DFT results

1. Li2Ti2RhIrGa2 in P-4m2: r²SCAN average volume per atom 13.9 Å3/atom
2. Ni2IrPt in P4/mmm: r²SCAN average volume per atom 12.8 Å3/atom
3. BiSc2Se5 in C2/m: r2SCAN+rVV10 average volume per atom 26.1 Å3/atom
4. RbAg2ICl6 in P1: r2SCAN+rVV10 average volume per atom 28.1 Å3/atom
5. Al2PSb in P3m1: PET-OMat-S (machine-learned potential) average volume per atom 25.2 Å3/atom
6. LuAsO4 in P4/nbm: GGA-PBEsol average volume per atom 11.0 Å3/atom [expt.: LuAsO4 (I41/amd): volume = 12.53 Å³/atom (diffraction)]
7. MgPb4SSe4 in I4/m, under 1.5 GPa: r²SCAN average volume per atom 26.6 Å3/atom
8. La2ZnSn2 in C2/m: r²SCAN average volume per atom 28.6 Å3/atom
9. Ba3CeTh2P6 in C2/m: r2SCAN+rVV10 average volume per atom 29.4 Å3/atom
10. Sc5Pt4Ga in P4/mmm: GGA-PBEsol average volume per atom 17.5 Å3/atom
11. Rb2KPbBr6 in P21/c: r2SCAN+rVV10 average volume per atom 37.0 Å3/atom
12. Sr4Al5Sn in Amm2: SevenNet-0 (machine-learned potential) average volume per atom 31.0 Å3/atom
13. Zr9C in P-3m1: r²SCAN average volume per atom 21.9 Å3/atom
14. K2Sn2O5 in C2/m: MACE-MPA-0 (machine-learned potential) average volume per atom 19.0 Å3/atom
15. Ba4Ag3Ge20 in Pm-3n: rVV10 average volume per atom 25.3 Å3/atom [expt.: volume = 23.59 Å³/atom (diffraction)]
16. Rb2HgSnTe4 in I-42m: r2SCAN+rVV10 average volume per atom 35.8 Å3/atom [expt.: volume = 35.31 Å³/atom (100 K, diffraction)]
17. Cd5S2Se3 in Imm2: PET-MAD-S 1.6 (machine-learned potential) average volume per atom 27.4 Å3/atom
18. Ba2Cu2ThTe5 in C2/m: r2SCAN+rVV10 average volume per atom 31.6 Å3/atom
19. Ba2Nd2Cu2Ti2O11 in P4/mmm: r²SCAN average volume per atom 12.7 Å3/atom [expt.: volume = 12.70 Å³/atom (diffraction)]
20. TaNb5Ru6 in Immm: r²SCAN average volume per atom 15.8 Å3/atom
21. Sc2MoFe5B2 in P4/mbm: r²SCAN average volume per atom 12.3 Å3/atom
22. PtZnSi in Pnma: r²SCAN average volume per atom 14.8 Å3/atom
23. Y2MgNi2 in P4/mbm: r²SCAN average volume per atom 20.2 Å3/atom
24. Y2Co3Ge5 in Ibam: r²SCAN average volume per atom 16.1 Å3/atom
25. NbRu3 in P63/mmc: GGA-PBEsol average volume per atom 14.3 Å3/atom
26. Ta3Zn in Pm-3n: r²SCAN average volume per atom 17.0 Å3/atom
27. LiTeO2Br in P21/m: r2SCAN+rVV10 average volume per atom 17.1 Å3/atom
28. CsMgMnBi2 in I-4m2: r²SCAN average volume per atom 35.0 Å3/atom
29. Ta4NbBi in Amm2: r²SCAN average volume per atom 18.9 Å3/atom
30. Ag2SiSe3 in Cc: r2SCAN+rVV10 average volume per atom 23.0 Å3/atom
31. Ta3W5 in P4/mmm: r²SCAN average volume per atom 16.6 Å3/atom
32. NbW2MoC4 in Cmm2: HSE average volume per atom 10.5 Å3/atom